Calculated properties

Compound & Symmetry & Case & lab value & Theory & Photon energy at which the absorption coefficient reaches 10 μm⁻¹ [eV] & Reflectance R at λ = 589 nm [%] & Real refractive index (589 nm) & Extinction coefficient k at 589 nm & Real refractive index (193 nm) & Extinction coefficient k at 193 nm \\
\hline
Bi4Ge3O12 & I4/mmm & +4.5% [110] uniaxial strain & unstrained Bi4Ge3O12 (I-43d): refractive index = 2.15 (quoted scintillator value) & rev-vdW-DF2 & 3.484 & 22.52 & 2.804 & 0.072 & 2.362 & 2.016 \\
anatase TiO2 & I41/amd & under uniaxial strain of -1.5% in the [100] direction, other dimensions fixed & unstrained TiO2 (anatase, I41/amd): refractive index = 2.54 (at 550 nm, mean over crystal directions) & LAK & 3.403 & 19.49 & 2.581 & 0.000 & 1.908 & 1.064 \\